DFT results

| Formula | Space group | System | Theory | V/N [Å³ per atom] | observed |
|---|---|---|---|---|---|
| holmium aluminate | Pnma | - | DFT-HSE06 | 10 | volume = 10.17 Å³/atom (diffraction) |
| NpMoO4(OH)2 | P-1 | - | DFT-r2SCAN | 11 | - |
| SrAuAl₂Ge | I4mm | at 0.5 GPa | mBEEF | 21 | - |
| SnGeS2Se2 | Cm | - | rev-vdW-DF2 | 23 | - |
| LiNbIrAl | P4̄2m | +1.6% biaxial strain in the (100) plane | HSEsol | 15 | - |
| BaRh₂Si₂ | P2₁/c | - | DFT-r2SCAN | 20 | - |
| Ba₂ZnSb₂ | Ibam | - | HSEsol | 35 | volume = 35.37 Å³/atom (200 K, diffraction) |
| BaTbPuO₆ | P3̄1c | - | DFT-r2SCAN | 18 | - |
| Nb4Co4InGa | P4/m | 1 + 1 superlattice | MACE-MPA-0 (machine-learned potential) | 15 | - |
| L1₁-ordered PtCu | - | -0.5% uniaxial strain along [11-20] | DFT-PBEsol | 13 | - |
| InGa₃Sb₂As₂ | R3m | - | DFT-HSE06 | 27 | - |
| Ga3PAsSb | P3m1 | - | DFT-r2SCAN | 24 | - |
| Sr3Lu4O9 | R3 | - | DFT-r2SCAN | 15 | - |
| ilmenite nickel titanate | R3̄ | - | BEEF-vdW | 10 | volume = 10.11 Å³/atom (diffraction) |
| Bi₃ScSe₆ | P2₁/m | - | r²SCAN+rVV10 | 27 | - |
| L12 scandium trialuminide | - | - | HSEsol | 17 | - |
| InAl₂ | P3̄m1 | -1% biaxial strain in the (0001) plane | PET-MAD-S 1.6 (machine-learned potential) | 19 | - |
| Ir₅Ag | P4/mmm | - | DFT-r2SCAN | 15 | - |
| NaLiGa₂Cl₈ | I4̄m2 | - | r²SCAN+rVV10 | 25 | - |
| Y₆Mg₂₃S | Fm3̄m | - | DFT-r2SCAN | 24 | - |
| K₃TaBr₈ | P6₃mc | - | r²SCAN+rVV10 | 33 | - |
| NbV5Sb2 | P-4m2 | - | DFT-r2SCAN | 15 | - |
| Y₃Pd₂Al | P4/mmm | - | DFT-PBEsol | 21 | - |
| Bi2ZnZrO6 | Pc | - | r²SCAN+rVV10 | 14 | - |
| C₃H₁₀NBr | P2₁/m | - | r²SCAN+rVV10 | 9 | volume = 9.35 Å³/atom (100 K, diffraction) |
| RuZn₄ | I4/m | - | MACE-MPA-0 (machine-learned potential) | 14 | - |
| InAlO3 | R3m | +1% uniaxial strain along [11-20] | DFT-r2SCAN | 11 | - |
| NiPdPt₂ | P4/mmm | - | DFT-r2SCAN | 14 | - |
| SrCu₂SiS₄ | I4̄2m | - | PET-MAD-S 1.6 (machine-learned potential) | 20 | - |
| Ba₆N₂Te₃ | R3̄c | - | r²SCAN+rVV10 | 34 | - |
| La₅Ga₃ | C2/m | - | DFT-r2SCAN | 31 | La5Ga3 (P4/ncc): volume = 30.02 Å³/atom (diffraction) |
| Ca₄Rh₄SnSi₂GeN₄ | Pm | - | HSE03 | 17 | - |